Q: What does r²SCAN give for tetragonal TlPaO4 (space group P4/nbm)?
A: The energy relative to the most stable decomposition products is 28 meV/atom.

Task: estimate the PET-OMAD-S (machine-learned potential) result for orthorhombic HfZrSi2O8 (space group C222) (+0.5% axial strain in the [100] direction).
Answer: energy relative to the unstrained structure 0.150 meV/atom and axial stress under uniaxial loading (tensile positive) 0.891 GPa

Task: estimate the r²SCAN result for wurtz-stannite Li2CdGeO4.
Answer: density 4.70 g/cm^3, energy relative to the most stable decomposition products -23 meV/atom and cohesive energy 4.37 eV/atom

Task: estimate the PBE result for trigonal Ge2InSbTe5 (space group P3m1).
Answer: electronic density of states near the Fermi level (within about 0.4 eV) 0.315 states/eV per atom

Q: What does r²SCAN+U give for triclinic LiVTcO5 (space group P-1)?
A: The maximum on-site magnetic moment is 1.39 μB, the Js is 0.00 T and the lowest energy among non-FM spin configurations, referenced to FM is -206 meV per magnetic atom.

Q: What does r²SCAN give for hexagonal SrTaSbO6 (space group P-6c2)?
A: The density is 6.13 g/cm^3, the energy relative to the most stable decomposition products is 59 meV/atom and the cohesive energy is 5.89 eV/atom.

Task: estimate the r²SCAN result for orthorhombic HfMoSi (space group Pnma).
Answer: bandwidth of hyperbolic dispersion 0.00 eV, metric chroma (C*) 3, CIELAB lightness 78, a* value -3, color coordinate b* 2 and minimum plasma frequency over polarization directions 2.81 eV

Q: What does r²SCAN give for orthorhombic MnThSe3 (space group Cmcm)?
A: The density is 7.17 g/cm^3 and the cohesive energy is 4.94 eV/atom.

Task: estimate the r²SCAN result for NaClO2 (space group C2/c).
Answer: ΔHf -0.7 eV/atom
Experimentally, it has a formation enthalpy of -72.65 kcal/mol (298 K).

Task: estimate the DD-r²SCANH result for tetragonal MgP4 (space group P41212).
Answer: bandgap difference (lowest direct − fundamental, DD-r2SCANH) 0.01 eV

Q: What does PBEsol give for NaCl-type CsF (pressurized to 4 GPa)?
A: The conduction-band effective mass is 0.55 m0.

Task: estimate the PBE result for Hf2CP (space group P-3m1) (remark: without LO-TO splitting).
Answer: maximum zone-center phonon frequency (no LO-TO splitting) 533 cm^-1

Task: estimate the PBE result for tetragonal Co4Nb4Si7 (space group I4/mmm).
Answer: a 12.58 Å and c lattice constant 4.993 Å
Experimentally, it has a = 12.557, c = 4.981 Å (Co4Zr4Ge7 type).

Task: estimate the SevenNet-l3i5 (machine-learned potential) result for orthorhombic TaNbN2 (space group Pmma).
Answer: bulk modulus K 325 GPa

Task: estimate the r²SCAN result for hexagonal LaAu2 (space group P6/mmm).
Answer: ΔHf -0.9 eV/atom

Q: What does PBEsol give for tetragonal WTaGe2Si2 (space group P4mm)?
A: The density is 10.73 g/cm^3, the avg. NN distance rNN is 2.660 Å, the a is 3.278 Å, the c lattice constant is 8.153 Å and the average of the 10 shortest interatomic distances from the Ta site is 2.705 Å.

Task: estimate the PBEsol result for NiAs-type MgSe (space group P63/mmc).
Answer: mean atomic volume 20 Å3/atom

Q: What does PET-MAD corrected by r²SCAN, by classical dynamics give for alpha-quartz-type BAsO4 (remark: an upper limit)?
A: The log₁₀ of the oxygen self-diffusion coefficient (or its upper limit) from molecular dynamics with a DFT-corrected interatomic potential at 1200 K with 2% of O sites vacant is -7.82 cm²/s and the log₁₀ σ_O (ionic, 1200 K, 2% of O sites vacant, value or upper limit) is -2.24 log₁₀ of S/cm.

Q: What does r²SCAN+rVV10 give for triclinic KNi2F8 (space group P-1)?
A: The density is 3.55 g/cm^3 and the cohesive energy is 3.72 eV/atom.

Q: What does PBE give for orthorhombic NbMo3 (space group Cmmm)?
A: The computed band gap Eg is 0.0 eV.

Q: What does PET-MAD-S 1.6+D3(BJ) (machine-learned potential) give for a nanosheet of rhombohedral Sb2SSeTe (space group R3m) (number of layers: 2)?
A: The cleavage energy is 0.4 J/m².

Q: What does PBEsol give for tetragonal LuBi2O4I (space group P4/mmm)?
A: The mean atomic volume is 18 Å3/atom.
Experimentally, LuBi2O4I (P4/mmm) has a volume of 17.89 Å³/atom (diffraction).

Q: What does r²SCAN give for tetragonal TiFePt2 (space group P4/mmm)?
A: The density is 14.28 g/cm^3, the cohesive energy is 5.94 eV/atom and the DOS at the Fermi level is 0.37 per eV per atom.

Task: estimate the r²SCAN result for C15 ThRu2.
Answer: solar absorptance of a flat surface 33 %, plasmonic quality factor −ε1/ε2 at 633 nm 0.09, reflectivity at 633 nm 60 %, visible light transmittance of a film 10 nm thick 16 %, polarised reflectance contrast ΔR at 633 nm 0 points and plasma frequency anisotropy ωp,mid/ωp,max along the principal axes 1